Calculated properties

formula & space group & case & measured & theory & remark & result \\
\hline
CaAl2O4 & P21/m & - & CaAl2O4 (P21/c): refractive index = 1.643 (at 589 nm, single value), size of the birefringence = 0.02 (single crystal, at 589 nm) & r2SCAN shifted to the HSE06 gap & - & long-wavelength refractive index 1.72; ε$_∞$ 2.95; n at 589 nm 1.73; double refraction at long wavelengths 0.023; double refraction for 589 nm light 0.024; V$_d$ 69 \\
Al$_2$Pt$_9$V & P4/mmm & - & - & r2SCAN & - & cell volume per atom 14.7 Å³ per atom \\
VMo$_4$TaC$_3$ & P3m1 & - & - & PET-OMat-S (machine-learned potential) & - & elastic tensor component C$_{44}$ 97.74 GPa; Poisson's ratio (Voigt–Reuss–Hill average) 0.283; longitudinal wave speed c$_L$ in a polycrystal 6.523 km s⁻¹; transverse wave speed c$_T$ in a polycrystalline solid 3.590 km s⁻¹; Debye temperature from elastic constants 512.8 K \\
MoSi2-type Hf2Cu & I4/mmm & (102) surface & - & r2SCAN & - & surface energy 2.10 J/m^2 \\
Zn$_2$Mg$_7$ & P$\bar{3}$m1 & - & - & r2SCAN & - & volume-specific absorption cross-section σ$_{abs}$/V of a small sphere in H₂O (400–700 nm) 5.3 μm²/μm³; volume-specific absorption cross-section σ$_{abs}$/V of a small sphere in H₂O (700–1350 nm) 1.3 μm²/μm³ \\
C$_9$H$_{20}$Br$_4$ClN & I$\bar{4}$ & - & - & r2SCAN+SOC & - & spin splitting of the valence band 9 meV; spin-splitting coefficient α$_{VB}$ 0.10 eV Å; SOC-induced conduction-band spin splitting 0.00 meV \\
ScSn2 on AlGaSb2(001) & - & - & - & r2SCAN with HSE06 band edges & this method failed its lab check & barrier height Φ$_{Bn}$ 0.00 eV; barrier height Φ$_{Bp}$ 0.85 eV \\
BiTe$_3$ & P4/mmm & - & - & PBEsol & - & cell volume per atom 32.0 Å³ per atom \\
Ga$_4$ZnHgO$_8$ & F$\bar{4}$3m & temperature: 300, bands: hse06, carriers: electrons, doping: 19 & - & perturbation theory (r2SCAN) & - & ε$_∞$ used in AMSET 4.3 \\
aluminium titanate (Al$_2$TiO$_5$) & Cmc2$_1$ & - & - & r2SCAN & - & mean Bader charge on aluminum atoms 2.59 e; mean Bader charge on titanium atoms 2.35 e; mean Bader charge on oxygen atoms -1.51 e \\
NbLa$_3$O$_7$ & Pnma & (100) face, top layer half a layer of O, then LaNb, half a layer of O, La$_4$O$_6$ and 4 O & - & r2SCAN & - & out-of-plane displacement of outer oxygen atoms (positive away from the slab centre) -0.12 angstrom \\
InMgPbNaSe$_4$ & Imma & (100) face & - & r2SCAN & - & surface energy 0.33 J/m^2 \\
Mg$_2$SrAs$_2$ & I4/mmm & - & - & MN15-L & - & computed min. direct gap 1.391 eV \\
Sr2MnAlTe5 & Cmc21 & - & - & r2SCAN+rVV10 & - & C$_{44}$ 9.6 GPa; C$_{55}$ 21.9 GPa; C$_{66}$ 16.8 GPa \\
rock-salt VN & Fm-3m & at 4 GPa & VN (Fm-3m) at ambient pressure: volume = 8.77 Å³/atom (diffraction) & r2SCAN-L & - & cell volume per atom 8.6 Å³ per atom \\
CuTl$_2$BrCl$_3$ & Cmmm & - & - & r2SCAN+U+rVV10 & - & magnetization M 0.00 μ_B/atom \\
HfV5Ga6 & Cmmm & - & - & r2SCAN & - & magnitude of m$_s$(Hf) with SOC 0.30 Bohr magnetons \\
SnSr$_2$O$_2$Se$_2$ & C2/m & holes & - & r2SCAN+SOC & - & Seebeck coefficient S at T = 900 K and doping concentration 1e+18 cm⁻³ 754 uV/K; Seebeck coefficient S at T = 900 K and doping concentration 1e+19 cm⁻³ 556 uV/K; Seebeck coefficient S at T = 900 K and doping concentration 1e+20 cm⁻³ 359 uV/K; Seebeck coefficient S at T = 900 K and doping concentration 1e+21 cm⁻³ 170 uV/K \\
Zn(OH)F & Pnma & electrons & - & r2SCAN+SOC & - & peak relaxation-time-normalized power factor at 300 K 2.7 ×10¹⁰ W/(m K² s); peak relaxation-time-normalized power factor at 600 K 7.5 ×10¹⁰ W/(m K² s); peak relaxation-time-normalized power factor at 900 K 14 ×10¹⁰ W/(m K² s) \\
Y$_6$W$_{0.75}$Te$_{0.25}$O$_{12}$ & R$\bar{3}$ & random substitutional alloy & - & HSE06 & - & computed VBM–CBM gap 4.58 eV \\
Pt$_2$Ni$_2$Nb & C2/c & - & - & r2SCAN & - & V$_{zz}$(Nb) -3.79 ×10²¹ V/m²; EFG asymmetry (Nb) 0.78; Nb NQCC (absolute value) 29.4 MHz; max. NQR freq. (Nb) 4.64 MHz; V$_{zz}$(Ni) -2.53 ×10²¹ V/m²; EFG asymmetry (Ni) 0.25 \\
ScYTe$_3$ & P2/c & - & - & r2SCAN+rVV10 & - & cell volume per atom 32.1 Å³ per atom \\
C$_6$H$_{24}$B$_2$CrN$_2$ & C2/c & - & - & r2SCAN+rVV10 & - & B/G 1.90; P-wave velocity V$_P$ 3.96 km s⁻¹; transverse elastic wave velocity v$_t$ 2.20 km s⁻¹; average speed of sound 2.45 km s⁻¹; Debye temperature 366 K; minimal lattice thermal conductivity (k$_{min}$) 1.2 W/(m K) \\
Mo$_4$S$_3$SeTe$_4$ & P3m1 & +1.5% biaxial strain parallel to (0001) & - & r2SCAN+rVV10 & - & average in-plane normal stress (+ tensile, − compressive) 2.782 GPa \\